{"compound": "LiYPb", "space_group": "F-43m, cubic", "method": "r²SCAN", "atomic volume [A^3/atom]": 29.1}
{"compound": "In4Sb3P", "space_group": "P-43m, cubic", "method": "GGA-PBEsol", "atomic volume [A^3/atom]": 32.2}
{"compound": "Eu2SnSb2H2", "space_group": "P-4m2, tetragonal", "method": "GGA-PBE", "atomic volume [A^3/atom]": 23.8}
{"compound": "α-lithium oxide", "method": "LDA", "atomic volume [A^3/atom]": 7.5, "expt.": "volume 8.19 Å³/atom (diffraction)"}
{"compound": "Tl4Ni3Cl10", "space_group": "I4/mmm, tetragonal", "method": "r2SCAN+U+rVV10", "atomic volume [A^3/atom]": 23.6}
{"compound": "W3Se4", "space_group": "R-3, rhombohedral", "method": "r2SCAN+D4", "atomic volume [A^3/atom]": 21.4}
{"compound": "LaBiAl2O6", "space_group": "R3, rhombohedral", "method": "LDA", "atomic volume [A^3/atom]": 10.6}
{"compound": "rutile-type iridium oxide", "method": "r²SCAN", "atomic volume [A^3/atom]": 10.6, "expt.": "volume 10.68 Å³/atom (diffraction)"}
{"compound": "HfBF", "space_group": "P-3m1", "method": "r2SCAN+rVV10", "atomic volume [A^3/atom]": 11.6}
{"compound": "NiCrBr4", "space_group": "Pc", "method": "r2SCAN+U+rVV10", "atomic volume [A^3/atom]": 25.0}
{"compound": "SrSc2Se4", "space_group": "Pnma, orthorhombic", "method": "r2SCAN+rVV10", "atomic volume [A^3/atom]": 24.8}
{"compound": "germanium difluoride (GeF2)", "space_group": "Pnma, orthorhombic", "method": "r2SCAN+D4", "atomic volume [A^3/atom]": 15.8, "expt.": "GeF2 (P212121): volume 16.73 Å³/atom (diffraction)"}
{"compound": "B2NP", "space_group": "Cm, monoclinic", "system": "+1.5% uniaxial strain along [010]", "method": "PET-OMat-S+D3(BJ) (machine-learned potential)", "atomic volume [A^3/atom]": 9.6}
{"compound": "CsCl-type NdHg", "method": "r²SCAN", "atomic volume [A^3/atom]": 27.7, "expt.": "volume 26.98 Å³/atom (diffraction)"}
{"compound": "Na2SrP6", "space_group": "P6/mmm, hexagonal", "method": "r²SCAN", "atomic volume [A^3/atom]": 24.6}
{"compound": "gamma-molybdenum monocarbide", "space_group": "P-6m2, hexagonal", "system": "+1.5% uniaxial strain along [11-20]", "method": "GGA-PBE", "atomic volume [A^3/atom]": 10.5}